Calculated properties

1. MgAg2Cd in Fm-3m, cubic: PET-OMAD-S (machine-learned potential) lowest zone-center optical phonon frequency (negative if imaginary) 92.28 cm^-1, mean coefficient of linear thermal expansion at T = 300 K 22.57 ppm/°C, Grüneisen γ(300 K) 2.421, Cp (300 K) 100.92 J/(mol K), S(298.15 K) 168.88 J/(mol K)
2. epsilon-ZrH2 in I4/mmm, at 5 GPa: PET-OMAD-S (machine-learned potential) lowest zone-center optical phonon frequency (negative if imaginary) 1112 cm^-1, mean coefficient of linear thermal expansion at T = 300 K 5.608 ppm/°C, Grüneisen γ(300 K) 1.421, Cp (300 K) 29.097 J/(mol K), S(298.15 K) 33.36 J/(mol K); vs measured: ZrH2 (I4/mmm) at ambient pressure: linear thermal expansion coefficient = 9.3 10⁻⁶/K (polycrystal, 297 to 573 K, X-ray diffraction), heat capacity = 31 J/(mol K) (single crystal, 298 K), standard entropy = 35 J/(mol K) (single crystal, 298 K)
3. MgCdSe2 in R3m, rhombohedral: PET-OMAD-S (machine-learned potential) lowest zone-center optical phonon frequency (negative if imaginary) 38.24 cm^-1, mean coefficient of linear thermal expansion at T = 300 K 4.805 ppm/°C, Grüneisen γ(300 K) 0.491, Cp (300 K) 94.60 J/(mol K), S(298.15 K) 154.40 J/(mol K)
4. MgCu2 in Fd-3m: PET-OMAD-S (machine-learned potential) lowest zone-center optical phonon frequency (negative if imaginary) 102.7 cm^-1, mean coefficient of linear thermal expansion at T = 300 K 16.75 ppm/°C, Grüneisen γ(300 K) 1.698, Cp (300 K) 72.09 J/(mol K), S(298.15 K) 95.73 J/(mol K); vs measured: heat capacity = 73.41 J/(mol K) (290 to 373 K, mean over 17-100 C), standard entropy = 97.9 J/(mol K) (cubic, 298 K)
5. alpha-zirconium (Zr): DFT (PBEsol) lowest zone-center optical phonon frequency (negative if imaginary) 66.34 cm^-1, mean coefficient of linear thermal expansion at T = 300 K 5.282 ppm/°C, Grüneisen γ(300 K) 0.847, Cp (300 K) 25.00 J/(mol K), S(298.15 K) 40.95 J/(mol K); vs measured: linear thermal expansion coefficient = 5.7 10⁻⁶/K (hcp, polycrystal, 293 K), Grüneisen parameter = 0.771, heat capacity = 25.4 J/(mol K) (hexagonal, 293 K), standard entropy = 39 J/(mol K) (298.15 K, evaluated compilation)
6. GaAl2N2As in I-4m2, tetragonal: PET-OMAD-S (machine-learned potential) lowest zone-center optical phonon frequency (negative if imaginary) 127.8 cm^-1, mean coefficient of linear thermal expansion at T = 300 K 5.461 ppm/°C, Grüneisen γ(300 K) 0.934, Cp (300 K) 116.16 J/(mol K), S(298.15 K) 116.16 J/(mol K)
7. indium(I) iodide (InI) in Cmcm, orthorhombic, P = 3 GPa: DFT (PBEsol) lowest zone-center optical phonon frequency (negative if imaginary) 28.72 cm^-1, mean coefficient of linear thermal expansion at T = 300 K 21.83 ppm/°C, Grüneisen γ(300 K) 1.847, Cp (300 K) 51.14 J/(mol K), S(298.15 K) 106.98 J/(mol K); vs measured: InI (Cmcm) at ambient pressure: linear thermal expansion coefficient = 17 10⁻⁶/K (along a, 295 K, room-temperature value quoted from Sidorov et al.), heat capacity = 52.7 J/(mol K) (single crystal, 300 K), standard entropy = 31 cal/(mol K) (298 K)
8. pyrite-type osmium diselenide (OsSe2): PET-OMAD-S (machine-learned potential) lowest zone-center optical phonon frequency (negative if imaginary) 111.6 cm^-1, mean coefficient of linear thermal expansion at T = 300 K 7.863 ppm/°C, Grüneisen γ(300 K) 1.704, Cp (300 K) 70.32 J/(mol K), S(298.15 K) 88.17 J/(mol K)
9. IrHg2 in P4/mmm, tetragonal: PET-OMAD-S (machine-learned potential) lowest zone-center optical phonon frequency (negative if imaginary) 67.34 cm^-1, mean coefficient of linear thermal expansion at T = 300 K 8.626 ppm/°C, linear thermal expansion coefficient perpendicular to the c axis at 300 K 8.244 ppm/°C, α_c at 300 K 9.390 ppm/°C, Grüneisen γ(300 K) 1.658, Cp (300 K) 73.98 J/(mol K)
10. Cu3Au-type Pt3Sc: PET-OMAD-S (machine-learned potential) lowest zone-center optical phonon frequency (negative if imaginary) 127.2 cm^-1, mean coefficient of linear thermal expansion at T = 300 K 11.24 ppm/°C, Grüneisen γ(300 K) 2.646, Cp (300 K) 97.72 J/(mol K), S(298.15 K) 143.64 J/(mol K)
11. vacancy-ordered double perovskite cesium hexaiodoplatinate (Cs2PtI6): DFT (PBEsol) lowest zone-center optical phonon frequency (negative if imaginary) 23.70 cm^-1, mean coefficient of linear thermal expansion at T = 300 K 44.22 ppm/°C, Grüneisen γ(300 K) 1.436, Cp (300 K) 233.82 J/(mol K), S(298.15 K) 498.33 J/(mol K)
12. cubic BaF2 in Fm-3m, at 8 GPa: PET-OMAD-S (machine-learned potential) lowest zone-center optical phonon frequency (negative if imaginary) 227.6 cm^-1, mean coefficient of linear thermal expansion at T = 300 K 9.035 ppm/°C, Grüneisen γ(300 K) 1.232, Cp (300 K) 68.64 J/(mol K), S(298.15 K) 87.12 J/(mol K); vs measured: BaF2 (Fm-3m) at ambient pressure: Grüneisen parameter = 1.8 (298 K), heat capacity = 71.1 J/(mol K) (300.7 K), standard entropy = 23.03 cal/(mol K) (298 K)